Calculated properties

Within B3PW91, cubic perovskite MgCsCl3 is found to have a VRH Poisson's ratio of 0.246, a polycrystalline longitudinal sound velocity of 4.226 km s⁻¹, a vt (polycrystal) of 2.451 km s⁻¹ and a Debye characteristic temperature from elastic data of 271.3 K.

Within r2SCAN, chalcopyrite AgGaS2 (I-42d) is found to have an elastic constant C11 of 90.2 GPa, an elastic constant C12 of 60.0 GPa, an elastic constant C13 of 59.5 GPa, an elastic constant C33 of 79.2 GPa, an elastic constant C44 of 24.0 GPa and an elastic constant C66 of 33.0 GPa. Experiment gives AgGaS2 (I-42d) a C11 of 87.9 GPa (tetragonal, single crystal, 298 K), a C12 of 58.4 GPa (chalcopyrite, Brillouin scattering), a C13 of 59.6 GPa (average of published measurements), a C33 of 75.8 GPa (tetragonal, single crystal, 298 K), a C44 of 24.1 GPa (tetragonal, single crystal, 298 K) and a C66 of 30.8 GPa (tetragonal, single crystal, 298 K).

Within r²SCAN+rVV10, the α-BaCu2S2(100)/orthorhombic SrCaGe(001) interface is found to have a work of separation of 1.51 J m-2 and a shortest interatomic distance across the interface of 2.33 Å.

Au3AlSn intermetallic (C2/m, No. 12) was studied in r2SCAN, where its interband part of Im ε(ω) at a photon energy of 3 eV equals 8.4 and its interband part of Im ε(ω) at a photon energy of 5 eV equals 4.3.

The (1 0 -1) surface plane of AgP2 (silver phosphide) (P21/c, No. 14) (P-terminated, with P and Ag beneath, from the bulk band edges) was studied in r2SCAN, where its surface electron affinity (EA) equals 4.44 eV.

GaAsO4 (I-4, No. 82) was studied in r2SCAN, where its bulk modulus B0 equals 25 GPa.

CaAu2Sn2 intermetallic (I4/mmm, No. 139) was studied in HSE06, where its calculated VBM–CBM gap equals 0.00 eV.

YScCr2O8 (yttrium scandium chromium oxide) (F222, No. 22) was studied in HSE06, where its calculated VBM–CBM gap equals 1.77 eV.

PuGa3 intermetallic (P63/mmc, No. 194) was studied in r2SCAN, where its formation energy equals -0.47 eV/atom.

Within r2SCAN, Y6GeAs2S3 (C2/m) is found to have an ε1 at 633 nm of 5.0 and an imaginary part of the relative permittivity at 633 nm of 5.8.

Ba3Ag3Ga intermetallic (C2/m, No. 12) was studied in r2SCAN, where its mean Bader charge on barium atoms equals 1.13 e, its mean Bader charge on silver atoms equals -0.98 e and its mean Bader charge on gallium atoms equals -0.44 e.

the interface between Nb(110) and Zr-ended orthorhombic perovskite-type CaZrO3(010) was studied in r²SCAN+rVV10 (remark: this method failed a lab check: a work of adhesion's change between two substrates), where its work of separation equals 2.01 J m-2, its work of adhesion (limited to the metal's work of cohesion) equals 2.01 J m-2 and its contact angle equals 101 deg.

Tl2Mn3Br8 (thallium manganese bromide) (C2/m, No. 12) was studied in r²SCAN+U+rVV10, where its hull distance equals 49 meV atom⁻¹, its ρ equals 4.91 g/cm^3 and its formation energy E_f calculated with spin–orbit coupling (SOC) equals -1.103 eV/atom.

Nb4Rh4As3P (Pm) was studied in optB86b-vdW (remark: doubtful: it includes the strain energy of another functional's geometry), where its formation energy equals -0.65 eV/atom.

Within HSE06, FrRa2Cr2F11 (francium radium chromium fluoride) (I4/mmm, No. 139) is found to have a largest absolute integrated magnetization in any Cr atomic sphere of 2.42 μ_B.

Within r2SCAN, Y2SCl4 (C2/c, No. 15) is found to have a formation energy of -2.57 eV/atom.

Hf2N (hafnium nitride) (I41/amd, No. 141) was studied in WC (remark: doubtful: it includes the strain energy of another functional's geometry), where its formation energy equals -1.49 eV/atom.

Within r2SCAN, the (1 1 0) surface plane of PuSn3 intermetallic (Pm-3m, No. 221) (terminated by half a layer of PuSn, with 2 Sn beneath) is found to have a vertical relaxation of surface plutonium (negative towards the centre of the slab) of -0.23 Å and a vertical relaxation of surface tin (negative towards the centre of the slab) of -0.15 Å.

ScNi4P2 (scandium nickel phosphide) (P42/mnm, No. 136) was studied in r2SCAN, where its ρ(300 K) for 8 nm × 8 nm wire (r2SCAN, SOC-corrected where applicable) equals 44.3 uOhm cm, its Drude momentum relaxation time of electrons at 300 K in r2SCAN, with any spin-orbit coupling correction included equals 14.5 fs, its phonon-limited resistivity at 77 K from the Ziman formula (r2SCAN, including any spin-orbit correction) equals 5.06 uOhm cm, its Drude plasma frequency from r2SCAN, SOC-corrected where applicable equals 2.75 eV, its (1/ρ)(dρ/dT) of the phonon-limited resistivity at 300 K in r2SCAN with any SOC correction equals 0.387 % per K and its ratio of the largest to the smallest principal resistivity equals 1.64.

V_Se in Bi3SbSe6 (P21/m, No. 11) (site 2e at 0.03 0.25 0.89) was studied in DD-RSH-CAM (remark: further charges may be stable), where its (2+/0) level relative to the valence band maximum equals 0.92 eV and its (2+/0) level's depth below the conduction band minimum equals 0.17 eV.

Within r2SCAN, the (11-20) surface plane of WCo intermetallic (R-3m, No. 166) (4.0 Å film) is found to have an electronic DOS in a window of about ±0.2 eV centered on the Fermi energy of 0.947 states/eV per atom, a spin polarization around the Fermi energy of -23.34 % and a highest spin magnetic moment among all atomic sites of 1.776 μ_B.

The (1 0 0) surface plane of Nb2NiGe2 (niobium nickel germanide) (C2/m, No. 12) (8.6 Å film) was studied in PET-OMat-S (machine-learned potential), where its surface energy per unit area equals 1.66 J m-2.

Within GW (G0W0 from HSE06), InBa2O3Br (P4/nmm, No. 129) (-1% biaxial strain in the (001) plane) is found to have a calculated VBM–CBM gap of 3.70 eV.

Within HSE06, C_i in a-Al2HfO5 (remark: this method failed its lab check; a learned potential made the glass) is found to have a site-to-site standard deviation of the ε(-1/-4) transition level relative to the valence band maximum of 0.31 eV and a site-to-site standard deviation of the ε(+2/-2) transition level relative to the valence band maximum of 0.25 eV.

Within r2SCAN, CuAu9In2 intermetallic (P4/mmm, No. 123) is found to have a L* (CIELAB colour) of 84, an a* coordinate in CIELAB color space of 5, a CIE b* of 8 and a C*ab of 9.

The (0 1 0) surface plane of Zr3Ga3Al intermetallic (Cmcm, No. 63) was studied in r2SCAN, where its surface energy per unit area equals 1.15 J m-2.

SrO2 (strontium oxide) (I4/mmm, No. 139) (at 12 GPa) was studied in PBEsol, where its electron band mass equals 0.55 m_e.

Within r²SCAN+rVV10, Li2HgCl4 (lithium mercury chloride) (P-42m, No. 111) is found to have a calculated minimum direct band gap with spin-orbit coupling of 3.16 eV.

The (1 0 0) surface plane of Cu2NiO3 (copper nickel oxide) (Pmmn, No. 59) (Cu2NiO3-terminated, with Cu2NiO3 beneath) was studied in r²SCAN+U, where its sphere-integrated magnetisation of the outermost copper atoms equals 0.49 μ_B and its sphere-integrated magnetisation of the outermost nickel atoms equals 1.64 μ_B.

Within r2SCAN, the (110) surface of ZnBeSe2 (Pmc21) is found to have a surface energy per unit area of 0.38 J m-2.

LiNa2AsSe4 (I-4, No. 82) was studied in PBEsol (remark: without LO-TO splitting), where its highest optical phonon frequency at Γ equals 393 cm⁻¹.

Within r2SCAN, Gd2Tl intermetallic (P63/mmc, No. 194) is found to have a Gd 5d contribution to N(EF) in states per eV per Gd atom of 0.92, a Gd 4f contribution to N(EF) in states per eV per Gd atom of 0.025, a Tl 6s contribution to N(EF) in states per eV per Tl atom of 0.016 and a Tl 6p contribution to N(EF) in states per eV per Tl atom of 0.38.